How well do first-principles methods describe Mg2SiO4 (Fd-3m)?

Bulk modulus
- lab: 185 GPa (ringwoodite (γ, spinel), 298 K)
- lab: 184 GPa (single crystal, single-crystal X-ray compression)
- lab: 166 GPa (ringwoodite, adiabatic, hydrous with 2.30 wt% H2O, Brillouin)
- lab: 183 GPa (spinel, isothermal)
- calculated, AFQMC on the volume (with the RPA's size correction): 199 GPa
- calculated, DFT-r2SCAN: 192 GPa
- calculated, r2SCAN+U: 192 GPa
- calculated, DFT-PBEsol: 184.5 GPa
- calculated, MACE-MPA-0 (machine-learned potential): 161.1 GPa
- calculated, DFT-HSE06: 190 GPa
- calculated, r2SCAN+rVV10: 195 GPa
- calculated, DFT-PBE: 165.8 GPa
- calculated, rigid-ion Morse (force field): 182.2 GPa

Transverse speed of sound
- lab: 5.77 km/s (ringwoodite, anhydrous)
- lab: 5.78 km/s (ringwoodite)
- calculated, rigid-ion Morse (force field): 5.351 km/s
- calculated, DFT-r2SCAN: 6.01 km/s
- calculated, DFT-PBEsol: 5.794 km/s
- calculated, MACE-MPA-0 (machine-learned potential): 5.65 km/s

Shear modulus
- lab: 119 GPa (γ, ringwoodite, spinel, single crystal, 298 K)
- lab: 120 GPa (ringwoodite, 298 K)
- lab: 120.4 GPa (single crystal, Brillouin spectroscopy)
- calculated, DFT-r2SCAN: 129 GPa
- calculated, rigid-ion Morse (force field): 98.74 GPa
- calculated, r2SCAN+rVV10: 130 GPa
- calculated, DFT-HSE06: 126 GPa
- calculated, DFT-PBEsol: 119.1 GPa
- calculated, MACE-MPA-0 (machine-learned potential): 109.1 GPa
- calculated, r2SCAN+U: 129 GPa
- calculated, DFT-PBE: 113 GPa

Heat capacity at 300 K
- lab: 114.7 J/(mol K) (heat capacity, 301 K, thermal relaxation calorimetry)
- lab: 117.2 J/(mol K) (heat capacity, powder, 306 K, differential scanning calorimetry)
- calculated, r2SCAN, quasi-harmonic to first order, at constant pressure, with the electrons' part, if any: 116.2 J/(K mol Mg2SiO4)

Volume
- lab: 9.36 Å³/atom (diffraction)
- calculated, GAM: 9.606 Å³/atom
- calculated, PBE+D3(BJ): 9.527 Å³/atom
- calculated, DFT-r2SCAN: 9.35 Å³/atom
- calculated, PET-OMat-S (machine-learned potential): 9.673 Å³/atom
- calculated, DFT-PBEsol: 9.41 Å³/atom
- calculated, DFT-HSE06: 9.35 Å³/atom
- calculated, DFT-PBE: 9.67 Å³/atom
- calculated, PET-OMat-S+D3(BJ) (machine-learned potential): 9.445 Å³/atom
- calculated, DFT (LDA): 9.175 Å³/atom
- calculated, vdW-DF-C09: 9.544 Å³/atom
- calculated, SevenNet-0 (machine-learned potential): 9.687 Å³/atom
- calculated, SCAN+rVV10: 9.234 Å³/atom
- calculated, r2SCAN+D4: 9.289 Å³/atom
- calculated, SOGGA11: 9.586 Å³/atom

Highest zone-center phonon (calculated without LO-TO splitting)
- lab: 834 cm⁻¹ (Raman)
- lab: 837 cm⁻¹ (spinel, powder, micro-Raman)
- calculated, DFT-PBE: 793.5 cm⁻¹
- calculated, r2SCAN+D4: 838.2 cm⁻¹
- calculated, r2SCAN+U: 833 cm⁻¹
- calculated, rigid-ion Morse (force field): 881.1 cm⁻¹
- calculated, DFT-r2SCAN: 833 cm⁻¹
- calculated, PBE+D3(BJ): 794.4 cm⁻¹
- calculated, MACE-MPA-0 (machine-learned potential): 770 cm⁻¹
- calculated, WC: 792.2 cm⁻¹
- calculated, r2SCAN+D3(BJ): 842.4 cm⁻¹
- calculated, AM05: 809.8 cm⁻¹
- calculated, PBEsol+D3(BJ): 824.9 cm⁻¹
- calculated, DFT-PBEsol: 810.3 cm⁻¹